Simulation summary

r²SCAN predicts that Hf4TiW [Amm2] has a density of states within about 0.4 eV of the Fermi energy of 1.154 states/eV per atom and an alloy formation enthalpy from the Cmmm parent compounds Ti<sub>5</sub>W and Hf<sub>5</sub>W of 32.51 meV atom⁻¹. r²SCAN predicts that epsilon-Co [P4<sub>1</sub>32, cubic] (-1.5% equibiaxial strain in (110)) has a density of states within about 0.4 eV of the Fermi energy of 0.896 states/eV per atom, a spin polarization near the Fermi level of -71.37 %, a largest local spin magnetic moment μ<sub>spin</sub> of 1.952 μ_B, an E(ε) − E(0) of 5.448 meV atom⁻¹ and an average of the two in-plane principal stresses (tension taken as positive) of -5.448 GPa. In the lab, unstrained Co (P63/mmc) shows an ordered moment of 1.71 μB (powder, for Co). TM predicts that Y<sub>4</sub>CdPdAg<sub>2</sub> [P4/mmm, tetragonal] (superlattice, 1/1 stacking) has a density of states within about 0.4 eV of the Fermi energy of 0.766 states/eV per atom. vdW-DF gives zinc-site antimony (Sb<sub>Zn</sub>) (12-fold site) in Zr<sub>3</sub>Zn<sub>3</sub>N [Fd-3m, cubic] (substituted fraction x = 1/12) a density of states within about 0.4 eV of the Fermi energy of 0.630 states/eV per atom. GGA-PBEsol gives a neutral aluminum-on-nickel antisite defect (Al<sub>Ni</sub>) (site 1 of 3) in CoNi<sub>3</sub>Cu<sub>2</sub>Al<sub>6</sub> [Amm2, orthorhombic] (cell size N<sub>atoms</sub> = 24) a density of states within about 0.4 eV of the Fermi energy of 0.320 states/eV per atom, a spin polarization near the Fermi level of -0.69 %, a net magnetic moment of the simulation cell (spin only) of 0.106 μ_B and a largest local spin magnetic moment μ<sub>spin</sub> of 0.058 μ_B. optB88-vdW predicts that nickel-site cobalt (Co<sub>Ni</sub>) in Ru<sub>3</sub>NiAl<sub>4</sub> [Pmmm, orthorhombic] (16.7% Co doping) has a density of states within about 0.4 eV of the Fermi energy of 0.571 states/eV per atom. HSE predicts that Ni<sub>2</sub>AuIn [Pm-3m, cubic] has a density of states within about 0.4 eV of the Fermi energy of 0.364 states/eV per atom. HSE12s gives Cr<sub>3</sub>MoRu<sub>2</sub> [R-3m, rhombohedral] a density of states within about 0.4 eV of the Fermi energy of 0.663 states/eV per atom, a G<sub>Hill</sub> of 127.3 GPa, a polycrystalline Young's modulus (Hill) of 334.3 GPa, a highest phonon frequency at q = 0 for the cell used in the calculation of 388.0 1/cm, an alloy formation enthalpy from the Fd-3m parent compounds Cr<sub>2</sub>Ru and Mo<sub>2</sub>Ru of -5.070 meV atom⁻¹ and a Hill-averaged Poisson ratio of 0.313. r²SCAN predicts that Zr<sub>10</sub>Ga<sub>3</sub>Sb<sub>3</sub> [P-62m, hexagonal] has a density of states within about 0.4 eV of the Fermi energy of 0.557 states/eV per atom. r²SCAN gives Mn5Ga2Ge [I-4m2] (+1% biaxial strain in the (001) plane) (remark: not the ground state) a density of states within about 0.4 eV of the Fermi energy of 0.691 states/eV per atom, a largest local spin magnetic moment μ<sub>spin</sub> of 3.880 μ_B, an E(ε) − E(0) of 0.823 meV atom⁻¹ and an average of the two in-plane principal stresses (tension taken as positive) of 0.983 GPa. GGA-PBEsol predicts that Sc<sub>3</sub>IrRhPb [P4mm, tetragonal] has a density of states within about 0.4 eV of the Fermi energy of 0.554 states/eV per atom and a relative energy taking the I4/mmm atomic ordering with 100% unlike-species pairs as zero of 5.416 meV atom⁻¹. r²SCAN+SOC gives gold-site mercury (Hg<sub>Au</sub>) in LaAuGa<sub>2</sub>Al<sub>4</sub> [P4/mmm, tetragonal] (25% Hg doping) a density of states within about 0.4 eV of the Fermi energy of 0.250 states/eV per atom. vdW-DF3-opt2 predicts that Sn<sub>7</sub>Ge<sub>3</sub>PbSi [P3m1, trigonal] (at 4.5 gigapascals) has a density of states within about 0.4 eV of the Fermi energy of 0.101 states/eV per atom. DFT-LDA predicts that V<sub>2</sub>MoS<sub>8</sub> [Cmm2, orthorhombic] (at 1.5 gigapascals) has a density of states within about 0.4 eV of the Fermi energy of 0.384 states/eV per atom. DFT-LDA gives Si substituting for Al (site 1 of 3) in InAl5 [P4/mmm] (1 in 20) a density of states within about 0.4 eV of the Fermi energy of 0.406 states/eV per atom. M11-L gives Hf2SSeTe2 [P3m1] a density of states within about 0.4 eV of the Fermi energy of 0.219 states/eV per atom. HISS gives YRhZn [P31m, trigonal] a density of states within about 0.4 eV of the Fermi energy of 0.407 states/eV per atom. TM predicts that niobium-site titanium (Ti<sub>Nb</sub>) in PdNb<sub>2</sub>S<sub>6</sub> [C2/m, monoclinic] (substituted fraction x = 1/6) has a density of states within about 0.4 eV of the Fermi energy of 0.204 states/eV per atom. HISS gives L12 CrPt3 [Pm-3m] a density of states within about 0.4 eV of the Fermi energy of 0.835 states/eV per atom, a spin polarization near the Fermi level of 43.96 % and a largest local spin magnetic moment μ<sub>spin</sub> of 3.654 μ_B. When CrPt3 (Pm-3m) is measured, the ordered moment is 2.22 μB (for Cr, 300 K, ordered alloy). optB88-vdW predicts that a neutral scandium-on-iridium antisite defect (Sc<sub>Ir</sub>) in Sc<sub>2</sub>IrCo<sub>3</sub> [R-3m, rhombohedral] (cell size N<sub>atoms</sub> = 24) has a density of states within about 0.4 eV of the Fermi energy of 1.206 states/eV per atom. GGA-PBEsol predicts that Ir2Rh9Co [P4/mmm] (remark: not the ground state) has a density of states within about 0.4 eV of the Fermi energy of 1.297 states/eV per atom, a spin polarization near the Fermi level of -0.88 % and a largest local spin magnetic moment μ<sub>spin</sub> of 1.564 μ_B. HISS gives the neutral carbon vacancy (Vac<sub>C</sub>) in Zr<sub>3</sub>VC<sub>2</sub> [P6<sub>3</sub>/mmc, hexagonal] (cell size N<sub>atoms</sub> = 36) (remark: not the ground state; doubtful: the cells may differ in a second way, such as a distortion that only some of them made, so their differences needn't come from the stated change) a density of states within about 0.4 eV of the Fermi energy of 0.378 states/eV per atom, a spin polarization near the Fermi level of -22.52 %, a net magnetic moment of the simulation cell (spin only) of 11.8 μ_B and a largest local spin magnetic moment μ<sub>spin</sub> of 2.309 μ_B. r²SCAN+SOC gives La<sub>2</sub>Pd<sub>4</sub>InSi<sub>3</sub> [P-4m2, tetragonal] a density of states within about 0.4 eV of the Fermi energy of 0.531 states/eV per atom. GGA-PBEsol predicts that Al substituting for Ga in PdNiGa [P4/nmm] (1 in 8) has a density of states within about 0.4 eV of the Fermi energy of 0.663 states/eV per atom. r²SCAN+SOC predicts that Eu<sub>2</sub>NiPdZn<sub>2</sub>Al<sub>4</sub> [Amm2, orthorhombic] has a density of states within about 0.4 eV of the Fermi energy of 1.324 states/eV per atom, a largest local spin magnetic moment μ<sub>spin</sub> of 6.394 μ_B and a magnitude of the largest atomic orbital magnetic moment of 0.475 μ_B. AM05 gives polonium-site antimony (Sb<sub>Po</sub>) (next to 2 La and 4 Y) in LaY<sub>3</sub>Po<sub>4</sub> [Pm-3m, cubic] (substituted fraction x = 1/16) a density of states within about 0.4 eV of the Fermi energy of 0.701 states/eV per atom. r²SCAN+rVV10 predicts that Zn2CrS4 [Aem2] has a density of states within about 0.4 eV of the Fermi energy of 0.268 states/eV per atom, a spin polarization near the Fermi level of 95.75 % and a largest local spin magnetic moment μ<sub>spin</sub> of 2.389 μ_B. DFT-LDA gives ZrMoSi<sub>4</sub>C<sub>6</sub> [Pmm2, orthorhombic] a density of states within about 0.4 eV of the Fermi energy of 0.202 states/eV per atom. OFR2 predicts that IrO2 [P42/mnm] has a density of states within about 0.4 eV of the Fermi energy of 0.475 states/eV per atom. SCAN predicts that YZn<sub>2</sub>AlGa [P4/nmm, tetragonal] (superlattice, 1/1 stacking) has a density of states within about 0.4 eV of the Fermi energy of 0.257 states/eV per atom. GGA-PBEsol gives a neutral Zr-on-Co antisite (site 1 of 4) in Zr3Co8Ni [Cm] (36-atom cell) (remark: doubtful: it relaxed to a cell whose proportions differ from the given one's by over 8%) a density of states within about 0.4 eV of the Fermi energy of 1.317 states/eV per atom, a spin polarization near the Fermi level of -30.59 %, a net magnetic moment of the simulation cell (spin only) of 12.78 μ_B and a largest local spin magnetic moment μ<sub>spin</sub> of 0.853 μ_B. HSE predicts that Pd<sub>4</sub>In<sub>3</sub> [R-3, rhombohedral] (+0.75% uniaxial deformation along [1-100]) has a density of states within about 0.4 eV of the Fermi energy of 0.290 states/eV per atom, an E(ε) − E(0) of 0.143 meV atom⁻¹ and a uniaxial stress (+ tensile, − compressive) of 0.496 GPa.